First-principles data

P (elemental phosphorus) (Pmna) / r2SCAN+rVV10 / theoretical band gap: 0.0 eV [measured: P (black phosphorus (orthorhombic), Cmce): band gap 0.33 eV (4.4 K, scanning tunneling spectroscopy)]
Al2Ga5Mg5 (C2/m) / r2SCAN / bulk modulus: 56 GPa
BaClSe (Immm) / r2SCAN+rVV10 / nearest neighbours (Se–Se): 2.41 Å / nearest neighbours (Ba–Cl): 3.12 Å
AuCHf2 (R-3m) / r2SCAN / colour CIELAB (L*): 75 / colour CIELAB (a*): 7 / colour CIELAB (b*): 13 / colour CIELAB (C*): 15
CaMg2N2 (calcium magnesium nitride) (P-3m1), vacancy on the Mg sublattice / r2SCAN with HSE06 band edges / transition level above valence band (-1/-2): 1.10 eV / transition level below conduction band (-1/-2): 2.15 eV
amorphous InGaZnO4 / HSE06 (remark: a learned potential made the glass) / theoretical gap with tail states: 2.69 eV
CoNi2Ta (Pmmn) / r2SCAN / largest spin moment within a sphere: 1.39 μB
Al3GaN4 (Cm), holes / HSE06 with spin–orbit coupling / Seebeck coefficient at 900 K (doping 1e+18 per cm³): 784 μV/K / Seebeck coefficient at 900 K (doping 1e+19 per cm³): 586 μV/K / Seebeck coefficient at 900 K (doping 1e+20 per cm³): 391 μV/K / Seebeck coefficient at 900 K (doping 1e+21 per cm³): 213 μV/K
BaHg (Pm-3m), (221)-oriented surface / r2SCAN / surface energy: 0.5 J/m²
monoclinic V2Se9 (110)/orthorhombic Sb2S3 (100) interface / r2SCAN+rVV10 / work of separation: 0.217 J/m² / shortest distance across: 2.45 Å / interface dipole: 0.416 eV
Al2AsP (C222) / PBEsol / formation energy: -0.5 eV per atom
GaIr2Nb (P4/mmm) / r2SCAN / permittivity at 633 nm (ε1): 11 / permittivity at 633 nm (ε2): 20
NiP2W (P6_3/mmc) / r2SCAN with spin–orbit coupling (remark: The undoped crystal's own electrons and holes change the coefficient by 10 μV/K or more up to 10²¹ per cm³ at 300 K, up to 10²¹ at 600 K and up to 10²¹ at 900 K, and the second set's often at heavier doping and lower temperature too. Those values, of which some even have their sign reversed, hang on the overlap, and on giving electrons and holes the same relaxation time. r2SCAN can close a real gap. HSE06 gives these bands no gap) / undoped Seebeck coefficient (300 K): -2 μV/K / undoped Seebeck coefficient (600 K): -5 μV/K
AgCd2InS4 (I-42m), holes / r2SCAN with spin–orbit coupling (remark: The undoped crystal's own electrons and holes change the coefficient by 10 μV/K or more up to 10¹⁸ per cm³ at 900 K, and the second set's often at heavier doping and lower temperature too. Those values hang on the gap, and on giving electrons and holes the same relaxation time. r2SCAN usually makes a gap too narrow. HSE06 gives these bands a gap of 1.77 eV) / highest power factor over relaxation time (with a coefficient of at least 100 microvolt per K, 300 K): 14 ×10¹⁰ W/(m K² s)
CoSi2/Si (100), with interfacial Zn / r2SCAN with HSE06 band edges (remark: this method failed its lab check) / electron barrier: 0.48 eV / hole barrier: 0.64 eV
Bi2MgS4 (C2/m), holes / HSE06 with spin–orbit coupling / highest power factor over relaxation time (300 K): 8.0 ×10¹⁰ W/(m K² s) / highest power factor over relaxation time (600 K): 14 ×10¹⁰ W/(m K² s) / highest power factor over relaxation time (900 K): 21 ×10¹⁰ W/(m K² s)
HfNTa (C2/m) / r2SCAN / elastic constant (C46): 19.0 GPa
Y6Si2C (P21/c) / r2SCAN / elastic constant (C11): 97.7 GPa / elastic constant (C12): 40.2 GPa / elastic constant (C13): 39.3 GPa / elastic constant (C22): 98.9 GPa / elastic constant (C23): 55.9 GPa / elastic constant (C33): 104 GPa
Sc2RhGa3 (P63/mmc) / r2SCAN / states at the Fermi level per eV per atom of its element (Sc 3d): 0.42 / states at the Fermi level per eV per atom of its element (Rh 4d): 0.25 / states at the Fermi level per eV per atom of its element (Ga 4s): 0.011 / states at the Fermi level per eV per atom of its element (Ga 4p): 0.085
CoCuHf2 (P4/mmm) / r2SCAN / net magnetic moment: 0.1 μB per atom
RbAlH2 (Pnma) / r2SCAN shifted to the HSE06 gap / theoretical onset above band gap: 0.00 eV / onset of direct absorption at 10 per μm: 2.00 eV / efficiency of an ideal solar cell 0.5 μm thick by direct absorption: 26.9 %
O10Sn3Ti2 (Cmm2), (010)-oriented surface / r2SCAN / surface energy: 0.9 J/m²
CrSnAsO6 (P42nm) / r2SCAN+U / rms displacement at 298 K (O, c): 0.058 Å / rms displacement at 298 K (O, perpendicular to c): 0.072 Å
orthorhombic IrSi (011)/orthorhombic MgB7 (011) interface / r2SCAN+rVV10 (remark: this method failed a lab check: work of separation) / work of separation: 3.40 J/m²